## orthorhombic Cd₂ZnAs₆ in F222, temperature: 900, bands: hse06, carriers: holes, doping: 19
derived from AMSET without the carriers' screening of phonons (r2SCAN's bands fitted to HSE06's, with spin-orbit coupling), and from the phonons' Boltzmann equation (r2SCAN+rVV10) results
dimensionless figure of merit at 900 K, optimized over hole concentration, with the phonon thermal conductivity scaled from 300 K: 2.01

## tetragonal Ca₂ScPt₇Ge₃ in I4̄m2
r²SCAN results
total DOS at the Fermi energy calculated with SOC: 0.29 per eV per atom

## orthorhombic TlTaS₃ in Pnma
r2SCAN+rVV10 results
shear modulus G: 20 GPa
E-modulus: 52 GPa

## tetragonal MgCu₂SnSe₄ in I4̄, +4.5% [110]/[001] shear strain
r²SCAN results
E_strain: 4.859 meV/atom
tangential stress: 1.436 GPa

## bilayer with LaOBr on top of BiTeCl
r2SCAN+rVV10 results
interface binding energy: 9.07 meV/Å²
interlayer distance: 3.34 Å

## monoclinic TaRhPt₃ in C2/c
r²SCAN results
main component Vzz of the EFG tensor at Ta: 8.74 ×10²¹ V/m²
absolute value of the nuclear quadrupole coupling constant of tantalum: 670 MHz
highest zero-field quadrupole resonance frequency of the Ta nuclei: 143 MHz
main component Vzz of the EFG tensor at Rh: -4.79 ×10²¹ V/m²
asymmetry parameter of the electric field gradient at Rh: 0.73

## orthorhombic LiFeSe₄O₁₀ in Pnc2
r2SCAN+U and HSE06 results
C11: 70.8 GPa
C12: 43.8 GPa
C13: 32.8 GPa
C22: 112 GPa
C23: 36.0 GPa
C33: 125 GPa

## K3Np2TiS6 in C2/m
r²SCAN results
saturation magnetization: 0.34 T

## cubic sodium sulphide
PBEsol results
V/N: 23.0 Å3/atom
experiment: volume = 23.39 Å³/atom (diffraction)

## monoclinic MgMn₂Pd₃ in P2/m
r²SCAN results
N_3d(EF) of Mn in states/(eV·Mn atom): 0.099
N_4d(EF) of Pd in states/(eV·Pd atom): 0.058

## In2TeS5 in P1, electrons
HSE06+SOC results
absolute Seebeck coefficient S(T = 300 K) at doping level N = 1e+18 cm⁻³: -523 uV/K
absolute Seebeck coefficient S(T = 300 K) at doping level N = 1e+19 cm⁻³: -329 uV/K
absolute Seebeck coefficient S(T = 300 K) at doping level N = 1e+20 cm⁻³: -162 uV/K
absolute Seebeck coefficient S(T = 300 K) at doping level N = 1e+21 cm⁻³: -49 uV/K

## CaMgSe2 in R-3m, N on Se's site, in the growth that favours it most
r2SCAN with HSE06 band edges results
defect formation energy with EF halfway between the VBM and CBM: 1.71 eV